Calculated properties

Task: estimate the r2SCAN+D4 result for hexagonal AsP [P63mc, no. 186] (orbitals: As P).
Answer: calculated minimum vertical gap of the isolated monolayer minus its band gap 0.25 eV, ionisation energy of a free-standing layer 6.11 eV, vacuum potential step across an isolated monolayer 0.48 eV, calculated bandgap difference ΔE_g (isolated layer minus bulk crystal) 2.18 eV and net magnetic moment per unit area of a freestanding monolayer 0 μB per nm²

Task: estimate the PET-OMat-S (machine-learned potential) result for orthorhombic Na3InP2 [Ibam, no. 72].
Answer: mean atomic volume 25.6 A^3/atom
Measurements on Na3InP2 (P21/c) find a volume of 22.15 Å³/atom (diffraction).